We ran r²SCAN on OsBa₂OF₆ (Cc) and found that its CBM effective mass is 0.50 m_e. When BiZrMg (P4/nmm) is calculated with PBEsol + spin-orbit coupling, the critical temperature for superconductivity with Coulomb parameter μ* = 0.10 is 0.00 K and the critical temperature for superconductivity with Coulomb parameter μ* = 0.16 is 0.00 K. We ran r2SCAN+rVV10 on PdGeSeS₂ (C2/m) (600 K) and found that its lattice thermal conductivity κ_L in the a direction is 0.83 W m-1 K-1, its lattice contribution to the b-axis thermal conductivity is 15 W m-1 K-1 and its κ_L along c is 0.76 W m-1 K-1. We ran r2SCAN+rVV10 on the 2D heterostructure MoₓW₁₋ₓTe₂ (x = 0.25)/ZrSeS (remark: unreliable, as it has next to no gap) and found that its E_b is 15.6 meV Å⁻², its interlayer distance d is 3.58 angstrom and its interfacial dipole step ΔV is -0.197 eV. We ran GGA-PBEsol on Zr₆C₂O (P4₂/mnm) (remark: without LO-TO splitting) and found that its highest phonon wavenumber at q = 0 (without LO–TO splitting) is 603 cm-1. When Al₂GaZn₅ (Pbam) is calculated with r²SCAN, the ε″ (interband, 3 eV) is 9.8 and the ε″ (interband, 5 eV) is 1.4. We ran r²SCAN on RuCrTa₂ (P4/mmm) and found that its E_f is -0.26 eV atom⁻¹. When P-3m1 CaMg2As2(0001) on Fm-3m Li2O(111) is calculated with r2SCAN+rVV10, the W_sep is 0.60 J m-2, the shortest interatomic distance across the interface is 2.11 angstrom and the interface dipole barrier is 1.91 eV. We ran r²SCAN on Th₂NdN₃ (Fddd) and found that its volume is 17.2 Å3/atom. We ran optB86b-vdW on MnSO4 (Cmcm) and found that its a-axis length is 5.326 angstrom, its lattice constant b is 8.032 angstrom and its c-axis lattice parameter is 6.735 angstrom. Experiment gives it a = 5.267, b = 8.046, c = 6.848 Å (diffraction, on the paper's own axes). When CoPtF6 (R-3) (at 600 K) is calculated with r2SCAN+U, the cubic force at classical thermal amplitudes (% of harmonic) is 24, the four-phonon percentage of the total scattering rate of heat-carrying phonons is 16 and the percentage contribution of tunneling to thermal conductivity is 10. When the (110) face of AlInSc₂N₄ (P4/mmm) (film 11.1 angstroms in thickness) is calculated with HSE12, the CBM depth below vacuum is 2.74 eV. When a neutral vacant Ru site (VRu) in Ru₃ZrC (Pm3̄m) (Ru-rich) is calculated with r²SCAN, the defect formation energy without geometry optimisation is 2.15 eV and the change in total magnetization is 0.0 μB. We ran HSE06 on F on Se's site in SrCuScSe3 (P21/m) (site 2e at 0.55 0.25 0.84) and found that its transition level ε(0/+1) measured from the VBM is 1.27 eV and its donor ionization energy (0/+1) is 0.03 eV. We ran r2SCAN+rVV10 on Sr4Rh3P (Pmm2) and found that its density of states within about 0.2 eV of the Fermi energy is 0.621 states/eV per atom. We ran r²SCAN on BiIn₂Ba₆ (Immm) and found that its volume is 47.4 Å3/atom.